Computed values

K2H4TeO6 in C2/c by r2SCAN+rVV10 -> pressure coefficient of the band gap dE_g/dP 70.8 meV/GPa, calculated derivative of the band gap with respect to ln V -2.51 eV, calculated aV (lowest direct gap) -2.55 eV, bulk modulus B 35.4 GPa
rhombohedral LaAlO₃ in #167 by r2SCANh -> calculated smallest direct gap 5.26 eV, calculated band-gap energy (incl. SOC) 5.21 eV, mass density 6.56 g/cm3, energy relative to the most stable decomposition products -73 meV atom⁻¹ [measured: band gap = 5.6 eV (single crystal, optical measurement), band gap = 5.6 eV (perovskite), density = 6.532 g/cm³ (perovskite, from unit-cell volume)]
CaReO4I in C2/m by r2SCAN+rVV10 -> density-of-states mass of conduction electrons 3.1 mₑ, Nc at 300 K 1.4e+20 per cm³, energy difference between the first and second conduction bands 0.00 eV, hole effective mass 7.3 mₑ, density-of-states mass md* for holes 8.0 mₑ, valence band effective density of states Nv at 300 K 5.7e+20 per cm³
pyrite-type PtSb₂(111) surface, top layer 3 Sb, then Sb by DFT-r2SCAN -> scalar surface stress ½ Tr f (positive if tensile) 1.5 N/m